Computed values

[r2SCAN] InTaO4 (Pnc2): static dielectric constant ε0 = 19
[r2SCAN] PS2ScSe2 (P1) (remark: doubtful): static dielectric constant ε0 = 14
[r2SCAN and HSE06] Gd3Lu13O24 (C2): static dielectric constant ε0 = 13
[r2SCAN] BeCdP4Si2 (I-4): static dielectric constant ε0 = 11
[PBEsol] C2CdHgN4 (R-3m), superlattice, 1/1 stacking: static dielectric constant ε0 = 15
[r2SCAN+U, with HSE06's ε∞] double perovskite Ba2MnO6W: static dielectric constant ε0 = 31
[r2SCAN] MgZnO2 (P3m1): static dielectric constant ε0 = 7
[r2SCAN] LaYCu2O2S2 (P4mm): static dielectric constant ε0 = 21
[r2SCAN] Ge4OS7 (P1): static dielectric constant ε0 = 9
[PBEsol] CaCd2Te4Zn (I-4) (remark: doubtful): static dielectric constant ε0 = 10
[r2SCAN] KTbP4O12 (P21): static dielectric constant ε0 = 7
[PBEsol+U] CoCr2O4 spinel: static dielectric constant ε0 = 11
[r2SCAN] KRbS5 (Cm), pressure: 1.5 GPa: static dielectric constant ε0 = 6
[r2SCAN+U and HSE06] MnO8Sb2V (Cmmm): static dielectric constant ε0 = 12
[r2SCAN and r2SCAN+rVV10] AgAlSe2 (P42/m): static dielectric constant ε0 = 6
[r2SCAN+D3(BJ)] AsCa4ClS2 (I4/mmm): static dielectric constant ε0 = 12
[PBEsol] K2BiSbO4 (C2): static dielectric constant ε0 = 12
[r2SCAN] OsSbSe (P21/c): static dielectric constant ε0 = 25
[r2SCAN+U and HSE06] BF5V (C2/c) (remark: has imaginary modes): static dielectric constant ε0 = 3
[r2SCAN] Be5CdS5Se (P3m1): static dielectric constant ε0 = 8
[PBEsol] wurtzite-derived N3PZn2, (010)-plane biaxial strain: +2%: static dielectric constant ε0 = 11
[r2SCAN] CsNbO8P2 (C2/m): static dielectric constant ε0 = 10
[PBEsol] Cd2Sc3InO8 (R-3m), -3.6% biaxial strain in the (0001) plane: static dielectric constant ε0 = 14
[r2SCAN] YVO4 (I41/amd): static dielectric constant ε0 = 11 [expt.: static permittivity 9.9 (polycrystal, microwave dielectric measurement)]
[r2SCAN] Ca2SiGeO6 (Fm-3m): static dielectric constant ε0 = 25
[r2SCAN+D4] Cu2LaLuO2Se2 (P4mm), (100)-plane biaxial strain: -1%: static dielectric constant ε0 = 19
[PBEsol] CsNaS2 (Imm2): static dielectric constant ε0 = 5
[r2SCAN] BaN10Si7 (Pc): static dielectric constant ε0 = 12
[PBEsol] N2Si (Pa-3), ε = +1.5% along [110], all other strain components zero: static dielectric constant ε0 = 11
[r2SCAN and r2SCAN+rVV10] Ba4SSe3 (R-3m): static dielectric constant ε0 = 12
[r2SCAN] Hf2La2O5S2 (I4/mmm): static dielectric constant ε0 = 15
[r2SCAN] Rb2PbZnF6 (Fm-3m), at 5 GPa: static dielectric constant ε0 = 11